Simulation summary

Crystal	Symmetry	System	Functional	Remark	Result	measured
Sc5Ge3	P6_3/mcm, hexagonal	biaxial ε∥ = +3%, (0001) plane	r²SCAN	-	out-of-plane strain normal to (0001) -1.289 %	-
YPtAl3	I4mm	-	r²SCAN	-	V/N 19 Å^3/atom	-
Ta3Au	P4/mmm	-	PET-OMAD-S (machine-learned potential)	-	V/N 17 Å^3/atom	Ta3Au (Pm-3n): volume 17.78 Å³/atom (diffraction)
Y2RuAl	P4/mmm, tetragonal	-	r²SCAN	-	intensity reflection coefficient at 450 nm 51 %; intensity reflection coefficient at 550 nm 49 %; intensity reflection coefficient at 633 nm 53 %; intensity reflection coefficient at 650 nm 54 %	-
cubic PrHg(110)/cubic MgCu2(110) interface	-	-	r2SCAN+rVV10	-	work of separation per unit area 2.25 J m-2; smallest cross-interface atomic separation 2.52 Å; work function of PrHg minus that of MgCu2 -0.834 eV	-
Sc2FeRuRh4B2	P4/mbm, tetragonal	recoil-free γ-ray resonance absorption by ruthenium-99	r²SCAN	-	Ru isomer shift relative to Ru metal -0.15 mm/s; Mössbauer quadrupole coupling of ruthenium -0.45 mm/s; EFG Vzz (Ru) -5.80 ×10²¹ V/m²; quadrupole asymmetry parameter for ruthenium 0.69	-
Ba3SrZn3H14	P31m, trigonal	-	PBEsol+D3	doubtful: it includes the strain energy of another functional's geometry	formation enthalpy -0.4 eV/atom	-
TiWBe2	Fm-3m, cubic	-	PBEsol	-	V/N 12 Å^3/atom	-
CsFeP2O7	P2_1/c, monoclinic	-	r2SCAN+U	-	compression modulus 62 GPa	-
CeIr2B2	Fddd	-	r²SCAN	-	V/N 15 Å^3/atom	volume 15.02 Å³/atom (diffraction)
Pd4PtCu3	Immm, orthorhombic	-	r²SCAN	-	V/N 14 Å^3/atom	-
YAgS2	P-421m	-	r²SCAN	-	theoretical smallest valence-to-conduction band separation at the same k-point 1.63 eV	-
BePd2S3	C2/m, monoclinic	-	r²SCAN	-	r2SCAN-BTE phonon thermal conductivity at 300 K, maximised over all directions 33.98 W/mK; increase in κL from natural abundance to isotopically pure at 300 K in r2SCAN 5.5 %	-
CrGe2F6	C2/c, monoclinic	-	HSE06	-	largest sphere-integrated Cr moment magnitude 3.15 μB	-
amorphous Ge35Sb24Te29S12	-	-	r²SCAN	a learned potential made the glass	static dielectric constant 29.818	-
Y3Ru2Ge	P4/mmm, tetragonal	-	r²SCAN	-	4d orbital population per Y atom (occupied states) 2.1; centre of gravity of the occupied Y 4d states with respect to the Fermi energy -2.03 eV; 4d orbital population per Ru atom (occupied states) 7.5; centre of gravity of the occupied Ru 4d states with respect to the Fermi energy -1.64 eV; 4s orbital population per Ge atom (occupied states) 1.4; centre of gravity of the occupied Ge 4s states with respect to the Fermi energy -8.66 eV	-
eta-AuSn4	Ccce, orthorhombic	Au–Sn exchange defect, charge: 0	r²SCAN	-	swap energy ΔE_swap for two nearby atoms 0.82 eV	-
Cs2MoCl5	P4/mmm, tetragonal	-	PBEsol	not the ground state	c44 7.34 GPa; Voigt-Reuss-Hill Poisson ratio ν_VRH 0.242; longitudinal wave speed cL in a polycrystal 2.712 km/s; polycrystalline transverse sound velocity 1.582 km/s; elastic-constant Debye temperature TD 162.6 K	-
K4U3PuO12	C2/m, monoclinic	-	r2SCAN+U	-	V/N 16 Å^3/atom	-
CaGe4O9	C2, monoclinic	-	rigid-ion Morse (force field)	without LO-TO splitting	highest Γ-point phonon frequency 994 cm^-1	-
melt-quenched amorphous Ta16.2La10Hf6.1O67.7	-	-	r2SCAN+rVV10	a learned potential made the glass	harmonic heat capacity at 500 K 0.344 J/(g K); harmonic heat capacity at 600 K 0.355 J/(g K)	-
Nb14VW	P4/mmm, tetragonal	-	r²SCAN	-	avg. Bader charge (Nb) 0.06 e; avg. Bader charge (V) 0.21 e; avg. Bader charge (W) -1.00 e	-
CaCu2O3	Cmmm, orthorhombic	-	r²SCAN	-	energy separation to the next valence band of the same spin 0.07 eV	-
perovskite EuMnO3	-	-	r2SCAN+rVV10	-	cohesive energy per atom 5.72 eV/atom	-
BaAg3Sn	I4mm, tetragonal	-	r²SCAN	-	free-carrier plasma frequency 3.35 eV; vF,rms 5.55 ×10⁵ m/s; bulk resistivity × electron mean free path 27.2 ×10⁻¹⁶ Ω m²; lowest plasma frequency ωp 3.23 eV; maximum plasma energy ħω_p 3.56 eV; best-axis ρλ 24.5 ×10⁻¹⁶ Ω m²	-
hexagonal Ti3Al(10-10)/TiO2(101) [I4_1/amd] interface	-	-	r2SCAN+rVV10	-	smallest cross-interface atomic separation 1.94 Å; interface dipole -1.55 eV	-
Pu3PbH	Pm-3m	-	r²SCAN	-	C_abs/V of a small sphere in water (400–700 nm) 15 μm²/μm³; C_abs/V of a small sphere in water (700–1350 nm) 4.0 μm²/μm³	-
Cd2HgZnSe4	Cm	-0.8% biaxial strain in the (001) plane	Stillinger-Weber (force field)	-	lowest zone-center optical phonon frequency (negative if imaginary) 59.37 cm^-1	-
amorphous La2O3	-	H on O's site	HSE06	this method missed its lab check; a learned potential made the glass	SD of vertical charge transition level from E_VBM across defect sites (q: 0 → +1) 0.13 eV	-
Y4ScAg3	Pmmm, orthorhombic	-	r²SCAN	-	free-carrier plasma frequency 2.64 eV; vF,rms 2.74 ×10⁵ m/s; bulk resistivity × electron mean free path 21.5 ×10⁻¹⁶ Ω m²; lowest plasma frequency ωp 2.05 eV; maximum plasma energy ħω_p 3.34 eV; best-axis ρλ 14.2 ×10⁻¹⁶ Ω m²	-
Nb2Ni2In	P42/mnm	-	r²SCAN	-	interband contribution to ε2 at 3 eV 19; interband contribution to ε2 at 5 eV 11	-
Sr5Ge3	I4/mcm	-	r²SCAN	-	calculated density 4.15 g/cm3; decomposition energy ΔEd (compound minus competing phases) 7 meV/atom; cohesive energy of the solid 3.24 eV/atom; N(EF) 0.25 per eV per atom	-